First-principles data

At the r²SCAN level, Rb2CaPu3O12 (No. 5) shows a net magnetic moment μ of 0.00 μB per atom.
At the PET-MAD-S 1.6+D3(BJ) (machine-learned potential) level, Sc2In2P3F3 (No. 5) shows an average volume per atom of 20.1 Å³/atom.
At the r²SCAN level, G-phase Mn6Ni16Si7 shows a largest sphere-integrated spin magnetic moment of 3.91 μB and a ΔE (lowest non-altermagnetic order minus lowest altermagnetic order) of -32 meV per magnetic atom.
According to r²SCAN, KYO2 (No. 194) has a computed E_g (direct) of 4.86 eV.
At the r²SCAN level, Sc3AlCrN5 (No. 160) shows a magnetization of 0.00 T and an energetic preference for ferromagnetism over the lowest-lying alternative ordering of -119 meV per magnetic atom.
At the r²SCAN level, Li4P2O7 (No. 2) shows an rms atomic displacement of lithium per Cartesian direction at 0 K of 0.083 angstrom, an rms atomic displacement of phosphorus per Cartesian direction at 0 K of 0.042 angstrom and an rms atomic displacement of oxygen per Cartesian direction at 0 K of 0.060 angstrom.
According to HSE, Cs3LiF4 (No. 12) has a computed electronic band gap of 7.78 eV.
According to r²SCAN, BaPr2ZnS5 (No. 140) has an average volume per atom of 24.0 Å³/atom. Experimentally, BaPr2ZnS5 (I4/mcm) has a volume of 23.47 Å³/atom (diffraction).
At the r²SCAN level, FeCo5Ge3 (No. 193) shows an occupation n_3d per Fe atom of 6.7, a band center ε_3d − E_F of occupied Fe states of -3.13 eV, an occupation n_3d per Co atom of 8.0, a band center ε_3d − E_F of occupied Co states of -2.13 eV, an occupation n_4s per Ge atom of 1.4 and a band center ε_4s − E_F of occupied Ge states of -10.04 eV.
According to r²SCAN, the SrCu2(SeO3)2Cl2(0 0 1) surface (No. 4) (top layer Cu, then SeO2Cl) has a local magnetic moment of the topmost Cu atoms of 0.60 μB.
According to mBEEF, LaSeO3F (P-1) (-3% uniaxial strain along [001]) has an average volume per atom of 18.8 Å³/atom.
According to r²SCAN, LaY2Ni4Zn2 (No. 12) has an average volume per atom of 18.1 Å³/atom.
At the r²SCAN level, BaPdGa6 (No. 123) shows an average volume per atom of 20.2 Å³/atom.
At the r²SCAN level, KZnB3O6 (P-1) shows a C45 of 15.1 GPa, a C46 of -1.8 GPa and a C56 of -4.2 GPa.
At the RPBE level, griceite (LiF) (remark: without LO-TO splitting) shows an ω_max(Γ) of 228 cm⁻¹. When LiF (Fm-3m) is measured, the highest zone-centre phonon is 305.2 cm⁻¹.
At the r²SCAN level, Ta2Nb5 (No. 166) shows a R(450 nm) of 53 %, a R(550 nm) of 49 %, a R(633 nm) of 50 % and a R(650 nm) of 52 %.